Computed values

| Crystal | Symmetry | System | Method | Result | expt. |
|---|---|---|---|---|---|
| ThBiSb | #139 | - | r²SCAN with the coupling to phonons | Sommerfeld coefficient γ in r2SCAN 2.56 mJ/(mol K²) | - |
| BiSbTe3 | R3m | sheet, 2 layers | PBE+D3(BJ) | cleavage energy 0.5 J/m2 | - |
| Zr₃Te₂S₂Cl₄ | #10 | - | HSEsol | calculated least direct gap 1.06 eV; density 3.82 g/cm³; energy above competing phases 52 meV/atom | - |
| ordered In₀.₅Ga₀.₂₅Al₀.₂₅P | #7 | - | DFT-r2SCAN | static permittivity 11 | - |
| Ba₂PI₂ | #12 | - | r²SCAN+rVV10 | energy above competing phases 44 meV/atom | - |
| face-centered cubic elemental barium | - | - | DFT-PBEsol | bulk modulus 8 GPa | Ba (Im-3m): bulk modulus 9.61 GPa (298 K) |
| Ni₂Mn₅O₁₂ | #2 | - | DFT-PBE | energy of formation -1.5 eV/atom | - |
| Heusler Ni₂HfAl | - | - | PBEsol, at 300 K with vibrations | volume at 300 K with vibrations by PBEsol 13.80 Å³ per atom | - |
| Li₂CuSn | #216 | - | DFT-PBEsol | volume 15 Å³/atom | volume 15.49 Å³/atom (diffraction) |
| ordered Sn₀.₇₅Ge₀.₂₅O | #8 | P = 1.5 GPa | HSE06@PBE | calculated band gap 2.0 eV | - |
| B₂AsSb | #160 | +4.5% equibiaxial strain in (112̄0), other strain components zero | PET-MAD-S 1.6 (machine-learned potential) | energy relative to the unstrained cell 54.35 meV/atom; mean in-plane stress, positive in tension 10.97 GPa | - |
| BaMgS4 | P21/c | - | DFT-r2SCAN | net moment 0.0 μB/atom | - |
| KNaB2O4 | C2 | - | DFT-HSE06 | calculated least direct gap 6.04 eV | - |
| barium triselenide | #113 | - | DFT-PBEsol | volume 27 Å³/atom | volume 28.15 Å³/atom (diffraction) |
| dilithium oxide | #186 | - | DFT-PBE | density 1.92 g/cm³; cohesive energy 3.84 eV/atom | Li2O (Fm-3m): density 2 g/cm³ (293 K), cohesive energy 279 kcal/mol (298 K) |
| LiVAs | #62 | - | DFT-r2SCAN | net moment 0.0 μB/atom | - |
| Cs₃Mg₂Cl₇ | #139 | - | DFT-HSE06 | net moment 0.0 μB/atom | - |
| LiAcSb₂S | #129 | - | r²SCAN+rVV10, from the optical spectrum | plasma energy of the free electrons 5.54 eV | - |
| AlAg | #129 | - | DFT-PBE | volume 17 Å³/atom | AlAg (R-3m): volume 17.18 Å³/atom (diffraction) |
| V₅GaB₂ | #140 | - | DFT-r2SCAN | net moment 0.0 μB/atom | - |
| Ta₂VTiC₂ | #156 | - | DFT-r2SCAN | energy of formation -0.7 eV/atom | - |
| RbK3S3Cl2 | Pmn21 | - | r²SCAN+rVV10 | density 2.35 g/cm³; energy above competing phases 65 meV/atom; cohesive energy 3.21 eV/atom | - |
| GdPtCu₂Zn₂ | #44 | - | r²SCAN+rVV10 | density 11.35 g/cm³; energy above competing phases 29 meV/atom; cohesive energy 4.18 eV/atom; states at Fermi level 0.42 per eV per atom | - |
| LuOs₃B₂ | #191 | - | DFT-r2SCAN | volume 13 Å³/atom | volume 13.16 Å³/atom (diffraction) |
| Ga3Te2Se | C2/m | sheet, 2 layers | PBE+D3(BJ) | cleavage energy 0.3 J/m2 | - |
| K₄O(SO₄) | #82 | - | DFT-r2SCAN | density 2.28 g/cm³; energy above competing phases 80 meV/atom; cohesive energy 3.76 eV/atom | - |
| AlBP₂ | #160 | - | DFT (LDA) | energy of formation -0.3 eV/atom | - |
| Re₂BeSi | #99 | - | linear response in PBEsol | electron-phonon coupling λ 0.19 | - |
| ordered RuSe₁.₅S₀.₅ | #148 | - | r²SCAN+rVV10 | density 7.71 g/cm³; energy above competing phases 40 meV/atom; cohesive energy 4.65 eV/atom | - |
| Pb₂SnIF₅ | #8 | - | optB86b-vdW | density 7.07 g/cm³; energy above competing phases -9 meV/atom | - |
| SiC2F5 | P-1 | - | DFT-r2SCAN | calculated least direct gap 0.72 eV | - |
| KMgP | #129 | - | DFT-r2SCAN | Fröhlich coupling α of the electrons 0.89; binding of the electrons' large polaron 30.4 meV; Fröhlich coupling α of the holes 2.13; binding of the holes' large polaron 72.4 meV; mean energy of the longitudinal polar phonons 34 meV; electronic permittivity behind the polarons 5.34 | - |